Within r²SCAN+U, LiNbO3-type magnesium metatitanate (R3c) is found to have an enthalpy of formation of -3.23 eV per atom. In the lab, MgTiO3 (R-3) shows a formation enthalpy of -1571.1 kJ/mol (298 K).
Within r²SCAN, a randomly substituted solid solution of Ti3Ga0.5Ge0.5C2 (P63/mmc) is found to have an enthalpy of formation of -0.95 eV per atom.
Within PBEsol, Cd3Be2Se5 (Imm2) is found to have an enthalpy of formation of -0.61 eV per atom.
YCuAs2 (I4/mmm) was studied in r²SCAN, where its enthalpy of formation equals -0.92 eV per atom.
Within r²SCAN+rVV10, YNi3Ag2 (P6/mmm) is found to have an enthalpy of formation of -0.04 eV per atom.
Within r²SCAN+U, Bi2NiO6 (Pnnm) is found to have an enthalpy of formation of -1.03 eV per atom.
spinel zinc chromite was studied in PBE, where its enthalpy of formation equals -1.87 eV per atom. Measurements on it find a formation enthalpy of -1550 kJ/mol (298 K, thermochemical tables).
SrNpO4 (C2/m) was studied in r²SCAN, where its enthalpy of formation equals -3.21 eV per atom.
ordered Cd0.2Zn0.8S0.4Se0.6 (I-4m2) was studied in PET-OMat-S (machine-learned potential), where its enthalpy of formation equals -0.71 eV per atom.
Y11Co4Zn9 (Cmmm) was studied in r²SCAN, where its enthalpy of formation equals -0.28 eV per atom.
YAg2 (I4/mmm) was studied in revPBE+D3, where its enthalpy of formation equals -0.31 eV per atom. Experiment gives it a formation enthalpy of -79.8 kJ/mol (high-temperature direct synthesis calorimetry).
Within r²SCAN, Nb2Co2Al (P4/mbm) is found to have an enthalpy of formation of -0.21 eV per atom.
LaTa3O6 (P6322) was studied in HSE06, where its enthalpy of formation equals -2.84 eV per atom.
Within rev-vdW-DF2, HfSSe (Pm) is found to have an enthalpy of formation of -1.54 eV per atom.
GeSeS (P21/c) was studied in r²SCAN+rVV10, where its enthalpy of formation equals -0.33 eV per atom.
Within r²SCAN, Ca5In2 (Ibam) is found to have an enthalpy of formation of -0.42 eV per atom.
Within r²SCAN+U+rVV10, CoTeO3 (R-3) is found to have an enthalpy of formation of -1.20 eV per atom.
Within r²SCAN, VMoIrSi (F-43m) is found to have an enthalpy of formation of -0.51 eV per atom.
Within r²SCAN+rVV10, C22H32MnN12O10 (P-1) is found to have an enthalpy of formation of -0.38 eV per atom.
Within r²SCAN, BaVSe4 (P21/c) is found to have an enthalpy of formation of -1.17 eV per atom.
Within HSE06, La(CN2)Cl (P21/m) is found to have an enthalpy of formation of -1.33 eV per atom.
Within SevenNet-l3i5 (machine-learned potential), Sc4NbP5 (Immm) is found to have an enthalpy of formation of -1.36 eV per atom.
HfNb2CN2 (Immm) was studied in PET-OMat-S (machine-learned potential), where its enthalpy of formation equals -1.09 eV per atom.
Within r²SCAN+rVV10, ZnCr2ZrSe6 (Cm) is found to have an enthalpy of formation of -1.06 eV per atom.
Within r²SCAN+rVV10, ZrZnAl2 (P4/mmm) is found to have an enthalpy of formation of -0.52 eV per atom.
Within PBEsol, ordered Sn0.5Ge0.4Si0.1 (I-4) is found to have an enthalpy of formation of 0.05 eV per atom.
FrFe2Cl7 (P21/m) was studied in r²SCAN+U, where its enthalpy of formation equals -1.31 eV per atom.
Within PBEsol, Ti2ZrMoC4 (C2/m) is found to have an enthalpy of formation of -0.70 eV per atom.
Within SevenNet-l3i5 (machine-learned potential), Cu2CoAl3 (P4/mmm) (remark: doubtful: it relaxed to a cell whose proportions differ from the given one's by over 8%) is found to have an enthalpy of formation of -0.38 eV per atom.
Within BEEF-vdW, Mg8Pt4Pd2LiZn (P2/m) is found to have an enthalpy of formation of -0.69 eV per atom.
ZnSi2Bi2 (R-3m) was studied in r²SCAN+rVV10, where its enthalpy of formation equals 0.23 eV per atom.
Within r²SCAN+U, Cs3Cd2PuBr9 (P-3m1) is found to have an enthalpy of formation of -1.66 eV per atom.